Computed values

a-Co–Fe–B (66 at.% Co, 7 at.% Fe and 27 at.% B) / r2SCAN meta-GGA (remark: a learned potential made the glass) / harmonic lattice specific heat CV at 100 K: 0.219 kJ/(kg K) / harmonic lattice specific heat CV at 150 K: 0.320 kJ/(kg K) / harmonic lattice specific heat CV at 200 K: 0.385 kJ/(kg K) / harmonic lattice specific heat CV at 250 K: 0.427 kJ/(kg K) / harmonic lattice specific heat CV at room temperature: 0.456 kJ/(kg K) / harmonic lattice specific heat CV at 400 K: 0.491 kJ/(kg K)
KInTe2 (space group I4/mcm), at 300 K / r2SCAN+rVV10 / a-axis lattice thermal conductivity: 1.1 W/m-K / lattice thermal conductivity along the b axis: 1.1 W/m-K / lattice thermal conductivity along [001]: 3.1 W/m-K
O2Ti-II, Pt substitutional on Ti (Pt_Ti), 1 out of 8 / HSE06 hybrid DFT / computed widest band gap in the vicinity of the Fermi level: 3.142 eV / computed energy separation between the highest filled and lowest empty states: 3.142 eV [measured: O2Ti (Pbcn): band gap = 3.18 eV (powder, nanostructure, valence-loss EELS and UV-VIS diffuse reflectance)]
Ca3PN3 (space group P4/mmm), on the lattice of Ca3BN3 / HSEsol / lowest zone-centre optic mode frequency (negative when imaginary): -642.6 cm⁻¹
Ba5B4TeO14 (space group P4/mnc) / HSE06 hybrid DFT / computed energy band gap: 4.66 eV
KMnH2BP2O9 (space group P21/c) / r2SCAN+U / elastic modulus c11: 121 GPa / elastic modulus c12: 41.8 GPa / elastic modulus c13: 45.9 GPa / elastic modulus c22: 54.8 GPa / elastic modulus c23: 37.7 GPa / elastic modulus c33: 82.0 GPa
MgRh2Ge (space group P4/mmm) / r2SCAN meta-GGA / mean atoms-in-molecules (AIM) basin volume for Mg: 4.8 Å³ / mean atoms-in-molecules (AIM) basin volume for Rh: 18.5 Å³ / mean atoms-in-molecules (AIM) basin volume for Ge: 13.8 Å³
Fe4Pt (space group I4/m), dilute Cu solute / r2SCAN meta-GGA (remark: it replaces Pt; with a chemical potential of -0.64 eV for the replaced atom) / solution energy E_sol (elemental solute reference): 0.48 eV
Au3Sn (space group Pmmn) / MACE-MPA-0 (machine-learned potential) / arithmetic mean of the Voigt and Reuss shear moduli: 7.47 GPa / Hill Young's modulus EH: 21.82 GPa / Poisson's ratio (Hill): 0.461 / longitudinal wave velocity of the polycrystalline aggregate: 2.627 km/s / aggregate shear-wave velocity VS: 0.707 km/s / Debye temperature from elastic wave velocities: 88.89 K
botallackite (ClCu2H3O3) / r2SCAN+rVV10 / compression modulus: 49 GPa
AsCs3F7 (space group P4/mbm) / r2SCAN shifted to the HSE06 gap / ordinary refractive index at 589 nm: 1.45 / refractive index for 589 nm light polarised parallel to the c-axis: 1.53
CuGe2PdSr(100) surface (space group I-4m2), thickness t = 8.6 Å / PET-OMAD-S (machine-learned potential) / specific surface energy: 0.96 J m-2
BaF7V (space group P21/m) / r2SCAN meta-GGA / position of the strongest infrared absorption band: 508 cm⁻¹ / integrated IR intensity (strongest peak): 756 km/mol / sum of IR intensities: 3087 km/mol / largest ωLO among the polar modes: 716 cm⁻¹
InO3Pr (space group Pnma), H in an interstitial position (H_i) / DD-RSH-CAM (remark: 4f levels left out) / charge-state transition level (-/+) referenced to the VBM: 4.61 eV / charge-state transition level (-/+) under the CBM: 0.64 eV
Zr4GaSn (space group P4/mcc) / r2SCAN meta-GGA / elastic modulus c11: 170 GPa / elastic modulus c12: 73.2 GPa / elastic modulus c13: 73.8 GPa / elastic modulus c33: 214 GPa / elastic modulus c44: 88.7 GPa / elastic modulus c66: 61.0 GPa
AlN, W in an interstitial position (W_i) / HSE06 hybrid DFT (remark: further charges may be stable) / charge-state transition level (3+/4+) referenced to the VBM: 1.13 eV / charge-state transition level (3+/4+) under the CBM: 4.47 eV / charge-state transition level (+/2+) referenced to the VBM: 2.94 eV / charge-state transition level (+/2+) under the CBM: 2.66 eV
Na2Se4SnZn (space group I-42m), P = 1 GPa / HSE06 hybrid DFT / mean atomic volume: 23.6 Å³/atom
Li3Ce2AgS6 (space group C2/m) / r2SCAN shifted to the HSE06 gap / computed blueshift of the absorption onset from the bandgap: 0.13 eV / lowest photon energy with direct absorption coefficient α_dir ≥ 10 μm⁻¹: 1.62 eV / direct optical absorption coefficient α at λ = 589 nm: 38 per μm / η_max of an ideal 0.5 μm thick solar cell (direct transitions only): 29.4 %
Ni3Al5 (space group Cmmm) / GGA-PBEsol / crystallographic density Dx: 5.083 g/cc / average distance from each atom to its closest neighbor: 2.513 angstrom / unit-cell edge length a: 6.803 angstrom / b-axis length: 7.800 angstrom / cell length c: 3.830 angstrom / average Ni-site bond length (12 nearest neighbors): 2.630 angstrom
Br9Mn2NaRb3 (space group P-3m1) / HSE06 hybrid DFT / computed bandgap Eg for a single spin orientation: 4.45 eV
La2N7P3 (space group C2/c) / r2SCAN meta-GGA / largest ωLO among the polar modes: 1164 cm⁻¹
Fe2GaMn (space group Fm-3m) / vdW-DF3-opt2 / E_form: -0.09 eV/atom
HfNi3P2 (space group C2/m) / r2SCAN meta-GGA / free-carrier plasma frequency: 2.50 eV / root-mean-square Fermi velocity: 2.55 ×10⁵ m/s / bulk resistivity × electron mean free path: 21.6 ×10⁻¹⁶ Ω m² / minimum plasma energy ħω_p: 2.07 eV / maximum plasma frequency: 2.70 eV / resistivity scaling figure of merit ρλ for the best axis: 18.7 ×10⁻¹⁶ Ω m²
HgPbSe2(01-13) surface (space group P3m1) / r2SCAN+rVV10 / specific surface energy: 0.40 J m-2
La2SiO5 (010) deposited on PbTe (100) / r2SCAN+rVV10 with HSE06 band edges / valence-band offset (film minus the substrate): -2.50 eV
Au2CaF8 (space group P4/mcc) / r2SCAN meta-GGA / principal EFG component Vzz at the Ca site: 0.77 ×10²¹ V/m² / EFG asymmetry parameter η at the Ca site: 0.00 / magnitude of the Ca quadrupole coupling constant: 0.762 MHz / highest Ca NQR frequency: 0.163 MHz / principal EFG component Vzz at the F site: 22.1 ×10²¹ V/m² / EFG asymmetry parameter η at the F site: 0.07
Sb0.75Bi1.25S3 (space group Pnma), disordered solid solution / r2SCAN+rVV10 / E_form: -0.40 eV/atom
Hf3NiRh2Ga3 (space group P-62m) / r2SCAN meta-GGA / mean atoms-in-molecules (AIM) basin volume for Hf: 13.4 Å³ / mean atoms-in-molecules (AIM) basin volume for Ni: 14.9 Å³ / mean atoms-in-molecules (AIM) basin volume for Rh: 21.0 Å³ / mean atoms-in-molecules (AIM) basin volume for Ga: 15.9 Å³
Ba5Ga5Si (space group P-6m2) / r2SCAN meta-GGA / real permittivity ε′ at 633 nm: 4.8 / Im(ε) at 633 nm: 20
MoO6RbSe (space group P312), ε_[11-20] = +2%, uniaxial / r2SCAN meta-GGA / density of states N(E) averaged over approximately EF ± 0.2 eV: 0.189 states/eV per atom / strain energy: 1.580 meV atom⁻¹ / uniaxial normal stress (compression negative): 2.168 GPa
TmIn3 (111) deposited on Th3N4 (0001) / r2SCAN+rVV10 / d_min (film–substrate): 2.17 angstrom / potential step due to the interface dipole: 0.73 eV
Li2O2Pd (space group Immm), Li self-interstitial (Li_i) / HSE06 hybrid DFT (remark: further charges may be stable) / charge-state transition level (0/+) referenced to the VBM: 2.32 eV / charge-state transition level (0/+) under the CBM: 0.88 eV